{"compound": "tetragonal CdZnTe2", "space_group": "I-42d, no. 122", "method": "r2SCAN+rVV10 and r2SCAN", "C11 [GPa]": 63.4, "C12 [GPa]": 39.9, "C13 [GPa]": 39.7, "C33 [GPa]": 60.9, "C44 [GPa]": 25.6, "C66 [GPa]": 25.5}
{"compound": "BeNb on amorphous ZrO2", "method": "DFT (r2SCAN)", "remark": "a learned potential made the glass", "separated-electrode WF [eV]": 3.91, "unrelaxed work of separation [J m⁻²]": 3.31}
{"compound": "orthorhombic Ag3FeF7", "space_group": "Cmmm, no. 65", "method": "r2SCAN+U", "magnetic moment [μB/atom]": 0.00}
{"compound": "Mg6ZnSn", "space_group": "P4/mmm", "method": "DFT (r2SCAN)", "C11 [GPa]": 77.3, "C12 [GPa]": 30.4, "C13 [GPa]": 32.8, "C33 [GPa]": 74.1, "C44 [GPa]": 25.3, "C66 [GPa]": 26.3}
{"compound": "cubic MgCr3N4", "space_group": "Pm-3m, no. 221", "method": "DFT (r2SCAN)", "site magnetic moment (max.) [Bohr magnetons]": 2.22, "saturation magnetic polarisation Js [T]": 0.00, "unsigned degree of spin polarisation at EF [%]": 0.00, "min(E_non-FM) − EFM [meV per magnetic atom]": -149}
{"compound": "orthorhombic Sc3CuAl7Ge", "space_group": "Pmmm, no. 47", "method": "DFT (r2SCAN)", "cell volume per atom [Å³/atom]": 16.6}
{"compound": "Hf2Ni3IrSi4", "space_group": "P-4m2", "method": "DFT (r2SCAN)", "unscreened plasma frequency [eV]": 3.42, "root-mean-square Fermi velocity [×10⁵ m/s]": 4.55, "bulk resistivity × electron mean free path [×10⁻¹⁶ Ω m²]": 21.9, "minimum plasma frequency [eV]": 3.30, "max. plasma freq. [eV]": 3.65, "resistivity × MFP along the best axis [×10⁻¹⁶ Ω m²]": 21.5}
{"compound": "Ba3Ca2Si2N6", "space_group": "C2/c", "method": "hybrid DFT (HSE06)", "magnetic moment [μB/atom]": 0.00}
{"compound": "trigonal Ga2Al4O9", "space_group": "P3c1, no. 158", "method": "a fit to the RPA's screening (on r2SCAN's bands)", "screening wave vector [Å⁻¹]": 1.49}
{"compound": "BaCuCrTe3", "space_group": "P21/m", "system": "at 600 K", "method": "r2SCAN+rVV10", "size of cubic forces relative to harmonic forces in per cent for classical thermal motion": 29, "percentage share of four-phonon interactions in the scattering of heat-conducting phonons": 14, "percentage of κ_lat carried by phonon coherences": 17}
{"compound": "NaSm2CuS4", "space_group": "Cmcm", "method": "DFT (r2SCAN)", "electron effective mass [m_0]": 0.66}
{"compound": "orthorhombic Ba5InGa2", "space_group": "Fmmm, no. 69", "system": "Zn_Ga, on 1 of 8 sublattice sites", "method": "DFT (r2SCAN)", "lattice constant a [Å]": 12.52, "lattice constant b [Å]": 12.55, "unit cell dimension c [Å]": 17.28, "mean nearest-neighbor distance dNN of the dopant site [Å]": 2.447, "relative variation of the volume per atom [%]": 0.194}
{"compound": "trigonal SbTe", "space_group": "P-3m1, no. 164", "system": "121Sb Mössbauer spectrum", "method": "r2SCAN+rVV10", "mean isomer shift δ with respect to InSb [mm/s]": -5.01}
{"compound": "hexagonal KSnAs", "space_group": "P63mc, no. 186", "system": "for T = 300 K", "method": "r2SCAN+rVV10", "κph [W/m·K]": 3.4, "monoisotopic lattice thermal conductivity [W/m·K]": 3.5, "lattice thermal conductivity including grain-boundary scattering (100 nm grains) [W/m·K]": 2.3, "lattice thermal diffusivity αL [mm²/s]": 2.7, "CV per unit volume [MJ/(m³ K)]": 1.29, "Cv-weighted anharmonic phonon linewidth as % of frequency": 1.5}
{"compound": "triclinic C19H10BrCl3O", "space_group": "P-1, no. 2", "method": "r2SCAN+rVV10", "shortest C–H bond length [Å]": 1.08, "shortest C–O bond length [Å]": 1.22, "shortest C–C bond length [Å]": 1.33, "shortest C–Cl bond length [Å]": 1.72, "shortest C–Br bond length [Å]": 1.90}
{"compound": "orthorhombic NdPtSn", "space_group": "Pnma, no. 62", "method": "DFT (r2SCAN)", "unscreened plasma frequency [eV]": 3.35, "root-mean-square Fermi velocity [×10⁵ m/s]": 4.37, "bulk resistivity × electron mean free path [×10⁻¹⁶ Ω m²]": 20.6, "minimum plasma frequency [eV]": 2.65, "max. plasma freq. [eV]": 4.34, "resistivity × MFP along the best axis [×10⁻¹⁶ Ω m²]": 11.9}
{"compound": "orthorhombic RbSr2AsI2", "space_group": "Pmmn, no. 59", "method": "DFT (r2SCAN)", "density [g/cm3]": 4.09, "ΔE vs. competing phases [meV per atom]": 62, "cohesive energy of the solid [eV per atom]": 3.27}
{"compound": "orthorhombic Y2TiPt2In3", "space_group": "Amm2, no. 38", "method": "DFT (r2SCAN)", "incompressibility [GPa]": 97}
{"compound": "alpha-Bi", "system": "strained +2.25% in shear between [1-100] and [11-20]", "method": "AM05", "remark": "doubtful: the k-mesh, or the interpolation on it, may be too coarse", "average DOS within approximately ±0.2 eV of the Fermi level [states/eV per atom]": 0.117}
{"compound": "monoclinic LaPd2Sn2", "space_group": "P21/m, no. 11", "method": "DFT (r2SCAN)", "density [g/cm3]": 8.59}
{"compound": "monoclinic Rb2Mg2S3", "space_group": "C2/m, no. 12", "method": "hybrid DFT (HSE06)", "calculated Eg^dir [eV]": 3.44, "bandgap calculated with spin–orbit coupling (SOC) [eV]": 3.38}
{"compound": "tetragonal Al5SiTe4", "space_group": "I4/m, no. 87", "method": "r2SCAN+SOC", "remark": "doubtful: it includes the strain energy of another functional's geometry", "formation enthalpy [eV per atom]": -0.13}
{"compound": "triclinic C6H3KN8O9", "space_group": "P-1, no. 2", "method": "r2SCAN+rVV10", "hull distance [meV per atom]": 666, "cohesive energy of the solid [eV per atom]": 4.61, "density [g/cm3]": 2.07}
{"compound": "tetragonal Ba2CaPt2", "space_group": "P4/mbm, no. 127", "method": "DFT (r2SCAN)", "absorptive part of the interband relative permittivity at 3 eV": 11, "absorptive part of the interband relative permittivity at 5 eV": 5.5}
{"compound": "tetragonal CuInGeSe4", "space_group": "I-4, no. 82", "method": "r2SCAN+rVV10", "band gap pressure coefficient [meV/GPa]": 18.1, "calculated slope of Eg versus the natural logarithm of volume [eV]": -0.72, "calculated rate of change of the minimum vertical gap with the natural logarithm of volume [eV]": -0.72, "bulk modulus [GPa]": 40.0}
{"compound": "trigonal Zn5HgSe3Te3", "space_group": "P3m1, no. 156", "system": "at a pressure of 1.5 GPa", "method": "DFT (PBEsol)", "onset energy of strong light absorption (abs. coeff. 10/μm) [eV]": 2.514, "reflectance at 589 nm [%]": 28.77, "refractive index at 589 nm": 3.290, "imaginary refractive index (589 nm)": 0.266, "refractive index at 193 nm": 1.653, "imaginary refractive index (193 nm)": 2.464}
{"compound": "monoclinic ErCu2ScTe4", "space_group": "P2/m, no. 10", "method": "hybrid DFT (HSE06)", "remark": "4f levels left out", "calculated bandgap [eV]": 0.70}
{"compound": "monoclinic Au3GaAl2", "space_group": "P21/m, no. 11", "method": "DFT (r2SCAN)", "reflectance dip wavelength [nm]": 620, "reflectivity at the dip [%]": 62}
{"compound": "tetragonal Sr2Cu4AuGe3", "space_group": "P-4m2, no. 115", "method": "DFT (r2SCAN)", "electronic density of states N(EF) with SO coupling [per eV per atom]": 0.37}
{"compound": "monoclinic Bi3Se4Br", "space_group": "C2/m, no. 12", "system": "for T = 600 K", "method": "r2SCAN+rVV10", "cutoff frequency for 50% of the phonon heat transport [cm-1]": 22, "cutoff frequency for 90% of the phonon heat transport [cm-1]": 73}
{"compound": "L12 YTl3", "lab value": "volume = 25.63 Å³/atom (diffraction)", "method": "DFT (r2SCAN)", "cell volume per atom [Å³/atom]": 26.5}
{"compound": "monoclinic Co2Pd4Ni3", "space_group": "C2/m, no. 12", "method": "PBEsol+DMFT", "largest long-lived d-shell local moment in the paramagnetic state [Bohr magnetons]": 1.620, "max. d-shell μ_inst [Bohr magnetons]": 1.901, "m*/m_band": 3.503}